First-principles data

HSE06 run on Ru-Co-Cu-Al compound RuCoCuAl (P4mm) finished: near-Fermi-level density of states (DOS, window half-width ≈ 0.4 eV) = 0.400 states/eV per atom, spin polarization P close to the Fermi level = -40.19 %, largest atomic spin magnetic moment = 1.864 μB
r²SCAN run on tetragonal CuSrO2, +2.25% [100] uniaxial strain (remark: without LO-TO splitting) finished: highest Γ-point phonon frequency = 539 cm-1; vs experiment: unstrained CuSrO2 (Cmcm): highest zone-centre phonon = 580 cm⁻¹ (single crystal, polarized far-infrared reflectivity fit)
r²SCAN run on ordered Mg0.5Zn0.5Zr (Cm) finished: electron occupation of the 4d subshell per zirconium atom = 3.5, DOS-weighted average of E − EF over occupied Zr 4d states = -1.34 eV, electron occupation of the 3d subshell per zinc atom = 9.9, DOS-weighted average of E − EF over occupied Zn 3d states = -7.19 eV
HSE06 run on Ag2AuGaF6 (silver gold gallium fluoride) (C2/m) finished: V/N = 15 Å³/atom
r²SCAN run on Zr-V-Pt compound Zr2VPt9 (P4/mmm) finished: electron occupation of the 4d subshell per zirconium atom = 2.9, DOS-weighted average of E − EF over occupied Zr 4d states = -3.97 eV, electron occupation of the 3d subshell per vanadium atom = 3.7, DOS-weighted average of E − EF over occupied V 3d states = -2.14 eV, electron occupation of the 5d subshell per platinum atom = 9.0, DOS-weighted average of E − EF over occupied Pt 5d states = -3.76 eV
r2SCAN+rVV10 run on amorphous Al15Si7.3Hf6.3Ta6.3O65.2 (remark: a learned potential made the glass) finished: harmonic lattice specific heat CV at 100 K = 0.157 kJ/(kg K), harmonic lattice specific heat CV at 150 K = 0.246 kJ/(kg K), harmonic lattice specific heat CV at 200 K = 0.321 kJ/(kg K), harmonic lattice specific heat CV at 250 K = 0.381 kJ/(kg K), harmonic lattice specific heat CV at 300 K = 0.428 kJ/(kg K), harmonic lattice specific heat CV at 400 K = 0.495 kJ/(kg K)
r²SCAN run on Ca-Mg-Ni compound Ca5MgNi4 (C2/m) finished: average QTAIM charge of Ca = 1.04 e, average QTAIM charge of Mg = 1.32 e, average QTAIM charge of Ni = -1.63 e
r2SCAN with HSE06 band edges run on SiO2/Au3Ir interface (remark: a learned potential made the glass; doubtful) finished: p-type barrier height = 4.419 eV
r²SCAN run on MgPd5P2 (Immm) finished: Bader volume averaged over Mg sites = 6.6 Å³, Bader volume averaged over Pd sites = 18.6 Å³, Bader volume averaged over P sites = 13.4 Å³
r2SCAN+U run on CoSeO4·H2O (C2/c), T = 300 K finished: cubic force at classical thermal amplitudes (% of harmonic) = 17
r2SCAN+U+rVV10 run on K3Na3MnI8 (potassium sodium manganese iodide) (R-3m) finished: magnitude of e²qQ/h at the Na site = 0.440 MHz, highest Na NQR frequency = 0.227 MHz, Mn-site Vzz = 0.27 ×10²¹ V/m², Mn-site field-gradient asymmetry parameter = 0.00, magnitude of e²qQ/h at the Mn site = 2.15 MHz, highest Mn NQR frequency = 0.645 MHz
HSE06 run on Ta-Au compound Ta8Au (I4/mmm), (001)-oriented surface, 3.4 Å thick layer finished: electron work function = 3.8 eV